First-principles data

With r2SCAN+rVV10, we obtain for K6BaBr8 in Fm-3m, No. 225 a shear modulus of elasticity of 7.5 GPa, an elastic modulus (E) of 19.1 GPa, a Poisson's ratio of 0.27, a theoretical density of 2.96 g/cm^3, an inverse volume compressibility of 13.7 GPa and an elastic anisotropy (universal index) of 1.7.

With r2SCAN+rVV10, we obtain for RuIrSb6 in C2/m an electric field gradient V_zz at Ru of 4.38 ×10²¹ V/m², an asymmetry parameter of the electric field gradient at Ru of 0.14, an unsigned quadrupole coupling constant (QCC) of Ru of 48.7 MHz and a frequency of the uppermost Ru NQR line of 14.6 MHz.

Calculations on holes in 6-manganese tetraphosphide with r2SCAN+SOC (remark: The undoped crystal's own electrons and holes change the coefficient by 10 μV/K or more up to 10¹⁸ per cm³ at 600 K and up to 10¹⁹ at 900 K, and the second set's often at heavier doping and lower temperature too. Those values hang on the gap, and on giving electrons and holes the same relaxation time. r2SCAN usually makes a gap too narrow) yield a S (900 K, doping 1e+19 cm⁻³) of 306 μV K⁻¹, a S (900 K, doping 1e+20 cm⁻³) of 366 μV K⁻¹ and a S (900 K, doping 1e+21 cm⁻³) of 198 μV K⁻¹.

Calculations on Sb4O5Cl2 in P21/c, No. 14 with HSE06 yield a computed bandgap of 3.52 eV. In experiments on it, the optical gap is 3.38 eV (from a Tauc plot that assumes a direct gap, at an unstated temperature, by diffuse reflectance, on a powder).

With r2SCAN, we obtain for a (0 0 1)-oriented surface of kravtsovite (PdAg2S) (half a plane of Pd termination above Ag2S) an average surface stress (f_xx + f_yy)/2 (positive in tension) of 1.1 N/m.

With r2SCAN+U, we obtain for AlMoO3 in P63/mmc, No. 194 a largest atomic magnetic moment of 1.79 Bohr magnetons, a μ_0M_s of 0.00 T and a min(E_non-FM) − E_FM of -81 meV per magnetic atom.

With r2SCAN, we obtain for Y2Co12B7 in P-6, No. 174 a formation energy from the elements of -0.20 eV per atom.

With HSE06, we obtain for BaTaV2O8 in P1, No. 1 a largest absolute integrated magnetization in any V atomic sphere of 0.65 Bohr magnetons.

With r2SCAN+rVV10, we obtain for P4/nmm Ta2Se (001) grown on Fdd2 Ag2O3 (010) a minimum atom–atom distance between film and substrate of 1.82 Å and an interface dipole of -2.34 eV.

Calculations on CaPd2SiAs in I4mm, No. 107 with r2SCAN yield a volume-normalised absorption cross-section of a small spherical particle in water over 400–700 nm of 20 μm²/μm³ and a volume-normalised absorption cross-section of a small spherical particle in water over 700–1350 nm of 7.0 μm²/μm³.

With r2SCAN, we obtain for Nb2RhGa3 in P63/mmc, No. 194 (remark: metallic, and in good metals electrons carry most of the heat) a Pugh's ductility index (B/G) of 2.04, a speed of sound (longitudinal) of 5.80 km s⁻¹, a shear-wave speed c_s of 3.16 km s⁻¹, an average elastic wave velocity v_m of 3.52 km s⁻¹, a Debye characteristic temperature of 423 K and a lower limit of lattice thermal conductivity of 1.1 W m⁻¹ K⁻¹.

Calculations on YAu2Al4Si in P4/nmm, No. 129 with r2SCAN yield an electric field gradient V_zz at Y of 5.21 ×10²¹ V/m², an asymmetry parameter of the electric field gradient at Y of 0.00, an electric field gradient V_zz at Al of 1.26 ×10²¹ V/m², an asymmetry parameter of the electric field gradient at Al of 0.37, an unsigned quadrupole coupling constant (QCC) of Al of 4.47 MHz and a frequency of the uppermost Al NQR line of 1.31 MHz.

Calculations on the point defect Ta_Hf in baddeleyite-type hafnium dioxide with r2SCAN with HSE06 band edges yield a (0/+) donor level above the valence band of 4.46 eV, a (0/+) donor level below the conduction band of 1.23 eV, a (−/0) acceptor level above the valence band of 4.95 eV and a (2−/−) double acceptor level above the valence band of 5.65 eV.

With r2SCAN, we obtain for Zn4As2IBr in I-4 a formation energy from the elements of -0.51 eV per atom.

With GW (G₀W₀@r2SCAN), we obtain for barium indium oxide (Ba2In2O5) in Ima2, No. 46 a computed bandgap of 2.57 eV. In the lab, it shows an optical gap of 2.94 eV (at an unstated temperature, by diffuse reflectance spectroscopy, on a polycrystal).

Calculations on double perovskite Sr2CrOsO6 in R-3, No. 148 with HSE06 yield a computed smallest direct gap of 2.93 eV.

Calculations on Nb5Ru10AlB4 in P4/m with r2SCAN yield a d_NN(Ru–B) of 2.14 Å, a d_NN(Ru–Al) of 2.58 Å, a d_NN(Nb–Ru) of 2.62 Å and a d_NN(Nb–B) of 2.64 Å.

Calculations on ZrPtGe in Pnma with HSE06+SOC yield a σ/τ at zero doping and T = 300 K of 18 ×10¹⁸ per Ω m s, a σ/τ at zero doping and T = 600 K of 21 ×10¹⁸ per Ω m s and a σ/τ at zero doping and T = 900 K of 27 ×10¹⁸ per Ω m s.

Calculations on Y3MgZn in Cmcm with r2SCAN yield a shear modulus of elasticity of 27.7 GPa, an elastic modulus (E) of 69.8 GPa, a Poisson's ratio of 0.26, a theoretical density of 4.42 g/cm^3, an inverse volume compressibility of 48.6 GPa and an elastic anisotropy (universal index) of 1.4.

Calculations on ScMgAu2 in P4/mmm, No. 123 with r2SCAN yield a formation energy from the elements of -0.76 eV per atom.

Calculations on the 2D heterostructure InSe/CdI2 with HSE06 with r2SCAN's spin-orbit shift yield a computed E_g(CdI2) of 3.12 eV and a computed E_g(InSe) of 2.39 eV.

With r2SCAN, we obtain for interstitially incorporated Cl at the TiSi2(311)/Si(111) interface, TiSi2 in the C54 phase (sheet concentration of 1.3×10¹⁴ atoms/cm²) (remark: another sort of site lies lower; the contact is strongly strained; an idealized interface; this method failed its lab check) an energy of an interstitial in Si away from the interface, relative to the main interface site of 1.76 eV, a substitutional impurity energy in the second atomic plane of silicon, referenced to the principal interface site of -1.10 eV, an energy at an interstitial site in the interface with respect to the main interfacial site of 0.00 eV, a ΔE of the interstitial in bulk C54 TiSi2, referenced to the main interface site of 3.16 eV and an energy difference between X_Si in bulk TiSi2 (C54) and the impurity at the main interface site (bulk minus interface) of 0.36 eV.

Calculations on Sn3Ge2 in Imm2, No. 44 (at 0.5 gigapascals) with GFN1-xTB (tight binding) yield a V/N of 29.2 Å³/atom.

Calculations on Sn3As2S6 in P-3 with r2SCAN+SOC (remark: The undoped crystal's own electrons and holes change the coefficient by 10 μV/K or more up to 10¹⁸ per cm³ at 600 K and up to 10¹⁹ at 900 K, and the second set's often at heavier doping and lower temperature too. Those values hang on the gap, and on giving electrons and holes the same relaxation time. r2SCAN usually makes a gap too narrow. HSE06 gives these bands a gap of 0.76 eV) yield an undoped conductivity σ along lattice vector a divided by scattering time τ at room temperature of 0.00030 ×10¹⁸ per Ω m s, an undoped conductivity σ along lattice vector a divided by scattering time τ at 600 K of 0.089 ×10¹⁸ per Ω m s, an undoped conductivity σ along lattice vector a divided by scattering time τ at 900 K of 0.70 ×10¹⁸ per Ω m s, a ratio of c-axis electrical conductivity to relaxation time at room temperature without doping of 0.00027 ×10¹⁸ per Ω m s, a ratio of c-axis electrical conductivity to relaxation time at 600 K without doping of 0.080 ×10¹⁸ per Ω m s and a ratio of c-axis electrical conductivity to relaxation time at 900 K without doping of 0.65 ×10¹⁸ per Ω m s.

With r2SCAN+rVV10, we obtain for Rb3Sc2InS6 in C2/m, No. 12 a m_h* along a of 1.1 m0, a b-axis hole effective mass of 1.1 m0 and an effective hole mass along the ab-plane normal of 6.0 m0.

Calculations on C18H16 in P21/c, No. 14 with r2SCAN+rVV10 yield a d_NN(C–H) of 1.08 Å and a shortest C–C distance of 1.36 Å.

Calculations on interstitial H in BiSb3O9 in P21/m (in equilibrium with the phases into which the crystal would decompose) with r2SCAN with HSE06 band edges (remark: further charges may be stable) yield a defect formation energy with E_F halfway between the VBM and CBM of -0.56 eV.

With r2SCAN, we obtain for Ti2Fe3Pt4 in C2/m, No. 12 a DOS at the Fermi level (SOC included) of 0.59 per eV per atom and a binding energy per atom relative to free atoms (SOC included) of 5.46 eV per atom.

Calculations on C16H6S6 in C2/c, No. 15 with r2SCAN+rVV10 yield an avg. Bader vol. (C) of 10.5 Å^3, an avg. Bader vol. (H) of 6.5 Å^3 and an avg. Bader vol. (S) of 23.2 Å^3.

Calculations on Fe3Ni2 in P4/mmm (+0.8% uniaxial strain along [100]) with HSE06 yield a density of states N(E) averaged over approximately E_F ± 0.2 eV of 0.436 states/eV per atom, a spin polarization near the Fermi level of -57.79 % and a largest local spin magnetic moment μ_spin of 3.213 Bohr magnetons. Measurements on unstrained Fe0.6Ni0.4 (alloy, Fm-3m) find an ordered moment of 2.44 μB (polycrystal, for Fe, 298 K, disordered, neutron scattering).

Calculations on Mn8FeGe7N16 in I-4 (double counting: fixed, bands: r2scan, kelvin: 600) with r2SCAN+DMFT at 600 K with a fixed double counting, paramagnetic, with an assumed rate for phonons yield a ρ(T = 600 K) calculated within DMFT of 7507 micro-ohm cm and a paramagnetic-state thermoelectric power at 600 K from dynamical mean-field theory of 7 μV K⁻¹.

With r2SCAN+rVV10, we obtain for Sr2VS4 in Pnn2 a formation energy from the elements of -1.79 eV per atom.